First-principles data

r2SCAN+rVV10 predicts that triclinic C₁₂H₁₂CdCl₂N₂O₂ (P-1, No. 2) has an atomic volume of 10 A^3/atom. In experiments on it, the volume is 10.04 Å³/atom (297 K, diffraction).

PBEsol+D3 predicts that monoclinic SrCa₄MgO₆ (C2/m, No. 12) has a calculated minimum direct band gap of 3.956 eV.

r2SCAN+rVV10 gives indium tin oxide glass (Sn/(In+Sn) = 0.16) (remark: a learned potential made the glass) a high-frequency dielectric constant of 4.52 and a static dielectric constant κ of 15.3.

r2SCAN+rVV10 shifted to the HSE06 gap predicts that monoclinic C₁₅H₁₈N₄O₃ (P2₁, No. 4) has a long-wavelength refractive index of 1.72, a high-frequency dielectric constant of 2.95, a n(589 nm) of 1.75, a zero-frequency electronic birefringence Δn(0) of 0.175, an optical birefringence at 589 nm of 0.193 and a V_d of 30.